Calculated properties

| formula | symmetry | system | method | remark | resistivity ρ at 300 K [μΩ·cm] | measured |
|---|---|---|---|---|---|---|
| C15 Laves phase BaPd2 | - | - | r2SCAN | doubtful | 37 | - |
| tetragonal GeP | I4mm | - | PBEsol | - | 6 | - |
| BaCu | R-3m | - | r2SCAN | - | 31 | - |
| Zr2PdIn | P4/mmm | - | r2SCAN | - | 29 | - |
| MnNiP | P-62m | - | PBEsol | - | 51 | - |
| V2AlC | R3m | - | r2SCAN | - | 19 | V2AlC (P63/mmc): resistivity 26 μΩ cm (295 K) |
| TaTiB4 | Pmma | 2:2 superlattice | r2SCAN | - | 6 | - |
| Ho2RhSi3 | P63/mmc | - | r2SCAN | - | 34 | - |
| SrNiCuSi | R3m | - | r2SCAN | - | 12 | - |
| TaRh3Al2 | P4/mmm | - | r2SCAN | - | 8 | - |
| Ir5CuAl4 | P4/mmm | on the lattice of Ni5CuAl4 | PBEsol | - | 5 | - |
| Ti6C5 | C2/m | - | r2SCAN | - | 16 | - |
| Ti6CN5 | C2/m | - | r2SCAN | - | 20 | - |
| CaMg5Ga2 | Immm | - | r2SCAN | - | 15 | - |
| Ti2TaIr | P42/mmc | - | PBEsol | - | 54 | - |